## BaNiSnSb (Cmcm)
PBEsol+DMFT results
Sommerfeld coefficient γ: 4.564 mJ/(mol K²)

## Co2FeGa (Fm-3m)
DFT (r2SCAN) results
Cp at room temperature: 93.6 J/(mol K)
mass-specific heat capacity at room temperature: 0.385 J/(g K)
electronic specific heat Cel: 1.2 J/(mol K)

## Y3Ge2Si2 (C2/m)
DFT (r2SCAN) results
energy above hull (E_hull): 25 meV per atom
E_coh per atom: 5.02 eV per atom
density of states at the Fermi level: 0.46 per eV per atom
γ_bare: 7.56 mJ/(mol K²)
volumetric mass density: 5.23 g/cm³

## monoclinic strontium orthosilicate (Sr2SiO4)
DFT (r2SCAN) results
vibrational contribution to the entropy at 50 K: 11.9 J/(mol K)
vibrational contribution to the entropy at 100 K: 44.1 J/(mol K)
vibrational contribution to the entropy at 200 K: 105.0 J/(mol K)
vibrational contribution to the entropy at 298 K: 152.6 J/(mol K)
vibrational contribution to the entropy at 600 K: 255.5 J/(mol K)
vibrational contribution to the entropy at 1000 K: 338.8 J/(mol K)
measured: standard entropy 153.1 J/(mol K) (298.15 K, evaluated compilation)

## MgAlB4 (Immm)
DFT (r2SCAN) results
energy above hull (E_hull): 29 meV per atom
E_coh per atom: 5.16 eV per atom
density of states at the Fermi level: 0.12 per eV per atom
γ_bare: 1.68 mJ/(mol K²)
volumetric mass density: 2.95 g/cm³

## BaGaN (Cmcm)
DFT (r2SCAN) results
energy above hull (E_hull): 42 meV per atom
E_coh per atom: 3.86 eV per atom
density of states at the Fermi level: 0.23 per eV per atom
γ_bare: 1.62 mJ/(mol K²)
volumetric mass density: 5.39 g/cm³

## Cs2SiH6 (Fm-3m)
DFT (PBEsol) results
remark: doubtful
αV/3 (300 K): 34.62 ppm/K
Grüneisen coefficient at a temperature of 300 K: 1.579
constant-pressure heat capacity at room temperature: 112.41 J/(mol K)
entropy at 298.15 K: 156.60 J/(mol K)

## ZrCo5 (F-43m), -3.6% strain applied along the [111] axis
PBEsol+DMFT results
Sommerfeld coefficient γ: 88.56 mJ/(mol K²)

## amorphous Hf–Al–La–O–N (27.8 at.% Hf, 6.8 at.% Al, 3 at.% La, 46.8 at.% O and 15.6 at.% N)
r2SCAN+rVV10 results
remark: a learned potential made the glass
vibrational entropy S_vib at room temperature: 2.41 k_B per atom
vibrational zero-point energy: 70.0 meV per atom

## Sr4Ir6O19 (I23)
DFT (r2SCAN) results
Cv (T = 50 K): 110 J/(mol K)
Cv (T = 100 K): 249 J/(mol K)
Cv (T = 200 K): 450 J/(mol K)
Cv (T = 298 K): 560 J/(mol K)
Cv (T = 600 K): 673 J/(mol K)
Cv (T = 1000 K): 705 J/(mol K)

## Ti4WIn3 (P4/mmm)
DFT (r2SCAN) results
energy above hull (E_hull): 44 meV per atom
E_coh per atom: 4.43 eV per atom
density of states at the Fermi level: 0.62 per eV per atom
γ_bare: 11.76 mJ/(mol K²)
volumetric mass density: 8.15 g/cm³
ΔHf (incl. SOC): -0.194 eV per atom

## K2S2 (potassium disulfide) (P-62m)
r2SCAN+rVV10 results
Cv (T = 50 K): 36.4 J/(mol K)
Cv (T = 100 K): 69.2 J/(mol K)
Cv (T = 200 K): 88.4 J/(mol K)
Cv (T = 298 K): 94.0 J/(mol K)
Cv (T = 600 K): 98.0 J/(mol K)
Cv (T = 1000 K): 99.2 J/(mol K)

## (100)-oriented Co2Ni3Cu2 surface (I4mm), 6.1 Å thick film
PBEsol+DMFT results
Sommerfeld coefficient γ: 174.23 mJ/(mol K²)

## La3CoTe (P6_3/m)
r2SCAN+rVV10 results
energy above hull (E_hull): 50 meV per atom
E_coh per atom: 4.76 eV per atom
density of states at the Fermi level: 0.63 per eV per atom
γ_bare: 7.35 mJ/(mol K²)
volumetric mass density: 6.99 g/cm³
ΔHf (incl. SOC): -0.722 eV per atom

## LaMg2Ni (Cmcm)
DFT (r2SCAN) results
energy above hull (E_hull): 0.0 meV per atom
E_coh per atom: 3.21 eV per atom
density of states at the Fermi level: 0.61 per eV per atom
γ_bare: 5.76 mJ/(mol K²)
volumetric mass density: 4.58 g/cm³

## NiIrGa (Cm)
DFT (r2SCAN) results
energy above hull (E_hull): 23 meV per atom
E_coh per atom: 5.17 eV per atom
density of states at the Fermi level: 0.49 per eV per atom
γ_bare: 3.48 mJ/(mol K²)
volumetric mass density: 13.78 g/cm³
ΔHf (incl. SOC): -0.290 eV per atom